At the HSE06 level, BaAu2SnSe4 [I222] shows an electronic permittivity of 6.93, a refractive index of 2.63, a birefringence of 0.381, a reflectance below the gap of 0.202 and an electronic polarisability of 36.5 Å³ per formula unit.

At the HSE06 level, CsGaCl4 [Pnma] shows an electronic permittivity of 2.54, a refractive index of 1.60, a birefringence of 0.008, a reflectance below the gap of 0.053 and an electronic polarisability of 15.3 Å³ per formula unit.

At the HSE06 level, Ag2BO2F [Cmcm] shows an electronic permittivity of 3.13, a refractive index of 1.77, a birefringence of 0.049, a reflectance below the gap of 0.077 and an electronic polarisability of 8.89 Å³ per formula unit.

At the r2SCAN level, Na4UO5 [I4/m] shows an electronic permittivity of 3.32, an ionic permittivity of 7.41, a refractive index of 1.82, a birefringence of 0.089, a reflectance below the gap of 0.085 and an electronic polarisability of 13.5 Å³ per formula unit.

At the HSE06 level, CsWCl6 [C2/c] shows an electronic permittivity of 3.46, a refractive index of 1.86, a birefringence of 0.035, a reflectance below the gap of 0.091 and an electronic polarisability of 24.0 Å³ per formula unit.

At the r²SCAN and HSE06 level, Ba2CuF6 [Cmce] shows an electronic permittivity of 2.46, an ionic permittivity of 8.44, a refractive index of 1.57, a birefringence of 0.016, a reflectance below the gap of 0.049 and an electronic polarisability of 10.7 Å³ per formula unit.

At the HSE06 level, Ba5Ta2O10 [Cmc21] shows an electronic permittivity of 3.74, a refractive index of 1.93, a birefringence of 0.051, a reflectance below the gap of 0.101 and an electronic polarisability of 33.3 Å³ per formula unit.

According to HSE06, Sr3MgPtO6 [R-3c] has an electronic permittivity of 3.94, a refractive index of 1.99, a birefringence of 0.054, a reflectance below the gap of 0.109 and an electronic polarisability of 17.6 Å³ per formula unit.

At the r2SCAN level, CeHf7O16 [P-1] shows an electronic permittivity of 4.81, an ionic permittivity of 14.9, a refractive index of 2.19, a birefringence of 0.082, a reflectance below the gap of 0.140 and an electronic polarisability of 38.2 Å³ per formula unit.

According to HSE06, MnInGaF6 [P312] has an electronic permittivity of 2.43, a refractive index of 1.56, a birefringence of 0.001, a reflectance below the gap of 0.048 and an electronic polarisability of 11.5 Å³ per formula unit.

According to revPBE+D3, corundum-type Mg4Ta2O9 has an electronic permittivity of 3.79.

Experimentally, MgGa2Se4 (I-4) has a size of the birefringence of 0.048 (at 546 nm, polarizing microscope with Berek compensator). According to HSE06, MgGa2Se4 [R-3m] has an electronic permittivity of 6.12, a refractive index of 2.47, a birefringence of 0.087, a reflectance below the gap of 0.180 and an electronic polarisability of 25.3 Å³ per formula unit.

At the r2SCAN level, BaSrY4O8 [Pmc21] shows an electronic permittivity of 3.93, an ionic permittivity of 15.0, a refractive index of 1.98, a birefringence of 0.038, a reflectance below the gap of 0.108 and an electronic polarisability of 25.0 Å³ per formula unit.

At the r2SCAN level, Sc2O(TeO3)2 [C2/c] (remark: has imaginary modes) shows an electronic permittivity of 4.01, a refractive index of 2.00, a birefringence of 0.065, a reflectance below the gap of 0.111, an electronic polarisability of 20.0 Å³ per formula unit and a highest polar longitudinal frequency of 774 cm-1.

According to HSE06, La4PtO7 [C2/m] has an electronic permittivity of 4.64, a refractive index of 2.15, a birefringence of 0.154, a reflectance below the gap of 0.134 and an electronic polarisability of 24.4 Å³ per formula unit.

Experiment gives HfS2 (CdI2 type, P-3m1) an electronic permittivity of 5.3 (in the basal plane, 298 K, infrared reflectance). Experiment gives HfS2 (P-3m1) a refractive index of 2.49. According to HSE06, HfS2 [P21/m] has an electronic permittivity of 8.00, a refractive index of 2.83, a birefringence of 0.239, a reflectance below the gap of 0.228 and an electronic polarisability of 10.1 Å³ per formula unit.